First-principles data

Q: What does PBE give for CsTl₄F₅ [Ama2]?
A: The magnetic moment per atom is 0.00 μB/atom.

Q: What does PET-OMAD-S (machine-learned potential) give for LiNiH₂ [P4/mmm]?
A: The bulk modulus K is 131 GPa.

Task: estimate the PBEsol result for CdCoAl4 [Pmma].
Answer: volume 16.1 Å3/atom

Task: estimate the MS2 result for fluorite-type PtGa₂.
Answer: D(E) averaged from about 0.2 eV below to about 0.2 eV above E_F 0.368 states/eV per atom and average band velocity magnitude at E_F 10.86 10⁵ m/s

Q: What does PBE give for FGaT (Fe₃GaTe₂) [P6₃/mmc]?
A: The calculated band gap E_g is 0.00 eV.

Q: What does r²SCAN give for CeMgCoIn₄ [P4/mmm]?
A: The ρ_calc is 7.07 g/cm^3, the energy above the convex hull of competing phases is 67 meV/atom, the cohesive energy per atom is 3.14 eV per atom and the electronic density of states at the Fermi level N(E_F) is 0.40 per eV per atom.

Task: estimate the PBEsol result for SrZn5 [P6/mmm] (on the lattice of LaZn5).
Answer: average nearest-neighbor distance 2.688 Å and ⟨d_NN⟩ (Sr site, 18-fold coordination) 3.300 Å

Q: What does r²SCAN give for CeNiN [P4₂/mmc]?
A: The formation energy from the elements is -0.97 eV per atom.

Q: What does r²SCAN give for Ti(SeO3)2 [P-3]?
A: The ρ_calc is 3.77 g/cm^3, the energy above the convex hull of competing phases is 44 meV/atom and the cohesive energy per atom is 4.57 eV per atom.

Task: estimate the PBE result for K₃Nb₃O₆(BO₃)₂ [P31m].
Answer: ρ_calc 3.70 g/cm^3, energy above the convex hull of competing phases -14 meV/atom and cohesive energy per atom 6.21 eV per atom

Q: What does PBEsol give for Ba₂PCl [R3̄m] (-1.6% axial strain in the [112̄0] direction) (remark: doubtful)?
A: The low-frequency dielectric constant is 16.9.

Task: estimate the PET-OMat-S (machine-learned potential) result for aluminum antimonide (AlSb) (+0.5% (001) biaxial strain).
Answer: volume 30.4 Å3/atom
When unstrained AlSb (F-43m) is measured, the volume is 28.86 Å³/atom (diffraction).

Q: What does r²SCAN give for Cs₅MnO₄ [P1̄]?
A: The formation energy from the elements is -1.44 eV per atom.

Task: estimate the r²SCAN+rVV10 result for NaAlSnSe₄ [I4̄] (treated as non-magnetic).
Answer: formation energy from the elements -0.81 eV per atom

Task: estimate the r²SCAN+rVV10 result for GeAs₂Te₄ [C2/m].
Answer: volume 28.7 Å3/atom

Task: estimate the r²SCAN result for linnaeite (tricobalt tetrasulfide).
Answer: degree of spin polarisation of a current flowing in the best direction 0.0 %, max. AM spin splitting 0.00 eV and average altermagnetic spin splitting 0.000 eV